Calculated properties

[DFT-HSE06] SrCaCrF7 (space group Pnma): theoretical bandgap = 5.94 eV
[M06-SX] magnesium telluride (space group Fm-3m), (111)-plane biaxial strain: +4.5%: theoretical bandgap = 0.82 eV [observed: unstrained MgTe (phase not stated): band gap 3.5 eV (approximate value)]
[DFT-HSE06] CaMgAsBr (space group R-3m): theoretical bandgap = 2.60 eV
[r2SCANh] Hf4TiS5Se5 (space group P3m1), +2% biaxial strain parallel to (0001), zero out-of-plane strain: theoretical bandgap = 0.96 eV
[DFT-r2SCAN] Ba4CuRe2O12 (space group C2/m): theoretical bandgap = 1.45 eV
[DFT-r2SCAN] Os2Ga5Si (space group Cmm2): theoretical bandgap = 0.00 eV
[DFT-HSE06] Sr4Zr4O11 (space group P1): theoretical bandgap = 1.16 eV
[DFT-r2SCAN] MoRu6Co (space group Cmm2), -0.8% uniaxial strain along [010]: theoretical bandgap = 0.00 eV
[WC] In4AlPSb4 (space group R3m): theoretical bandgap = 0.00 eV
[DFT-HSE06] CsPt2S3 (space group R-3m): theoretical bandgap = 2.27 eV
[r2SCAN+rVV10] YAuSnSe3 (space group Pnma): theoretical bandgap = 0.59 eV
[r2SCAN+rVV10] Nb2MoS6 (space group C2/m): theoretical bandgap = 0.00 eV
[DFT-PBEsol] Y3NS (space group C2/m): theoretical bandgap = 0.00 eV
[DFT-HSE06] Ta2IrNi8 (space group C2/m), +1.5% biaxial strain in the (001) plane, other dimensions held: theoretical bandgap = 0.00 eV
[DFT-HSE06] Cd5Te4Se (space group P3m1): theoretical bandgap = 1.17 eV [observed: Cd5Te4Se (alloy, F-43m): band gap 1.43 eV (photoluminescence)]
[DFT-HSE06] AuAgIn (space group F-43m): theoretical bandgap = 0.00 eV
[DFT-PBEsol] Cs2Mg2PSb (space group P4mm): theoretical bandgap = 0.92 eV
[DFT-HSE06] BiRhS2 (space group R-3m): theoretical bandgap = 0.00 eV
[DFT-HSE06] RuRh2CoAl4 (space group R-3m): theoretical bandgap = 0.00 eV
[PBE0@PBE] W4Te3Se5 (space group Cm): theoretical bandgap = 1.93 eV
[DFT-HSE06] Ca4PCl5 (space group C2/m): theoretical bandgap = 2.78 eV
[optB86b-vdW] SiSe (space group Cmc21): theoretical bandgap = 0.71 eV
[DFT-HSE06] MgZnNiF6 (space group P-31c): theoretical bandgap = 6.52 eV
[DFT-HSE06] TlVHCl6 (space group P1): theoretical bandgap = 2.34 eV